1. tetragonal silver indium sulfide, -1% uniaxial strain along [100]: SevenNet-0 (machine-learned potential) volume per atom 25.3 Å^3/atom [lab value: unstrained AgInS2 (I-42d): volume 24.16 Å³/atom (diffraction)]
2. SbAsOS2 in Cmc21: r2SCAN+D3(BJ) volume per atom 21.3 Å^3/atom
3. scheelite-type scandium vanadate in I41/a, tetragonal: WC volume per atom 10.3 Å^3/atom [lab value: ScVO4 (I41/amd): volume 11.72 Å³/atom (diffraction)]
4. La2NiRuO6 in R-3, rhombohedral: r2SCAN+U volume per atom 12.2 Å^3/atom [lab value: La2NiRuO6 (P21/c): volume 12.25 Å³/atom (diffraction)]
5. Mg2PtPd in Cmmm, orthorhombic: PET-MAD-S 1.6 (machine-learned potential) volume per atom 15.6 Å^3/atom
6. Mn3AsCl2Br in Pm, monoclinic: DFT-PBEsol volume per atom 27.3 Å^3/atom
7. Sc6AlAs2 in P-62m, hexagonal: DFT-r2SCAN volume per atom 21.0 Å^3/atom
8. double perovskite Ba2NiOsO6: DFT-r2SCAN volume per atom 13.0 Å^3/atom [lab value: Ba2NiOsO6 (P-3m1): volume 13.36 Å³/atom (diffraction)]
9. Ti3Fe2Cu in P4/mmm, tetragonal: DFT-r2SCAN volume per atom 13.7 Å^3/atom
10. HgGeS in P3m1, trigonal, +1.2% biaxial strain in the (0001) plane: DFT (LDA) (remark: doubtful: it relaxed to a cell whose proportions differ from the given one's by over 8%) volume per atom 22.1 Å^3/atom
11. Na5AuAs2 in R-3m, rhombohedral: DFT-r2SCAN volume per atom 23.2 Å^3/atom
12. ZnMnSi2O6 in P21/c: r2SCAN+U volume per atom 11.0 Å^3/atom
13. Ba2Ag2SeTeF2 in P4mm, tetragonal, -1.5% biaxial strain in the (100) plane: r2SCAN+D3(BJ)-ATM volume per atom 23.0 Å^3/atom
14. CrFeH in Pmma, orthorhombic, +0.75% biaxial strain in the (100) plane: PET-MAD-S 1.6 (machine-learned potential) volume per atom 7.8 Å^3/atom
15. Cd4HgZnSe6 in P3m1: DFT-r2SCAN volume per atom 27.9 Å^3/atom
16. Ca8PdAg2 in C2/m, monoclinic: DFT-r2SCAN volume per atom 31.3 Å^3/atom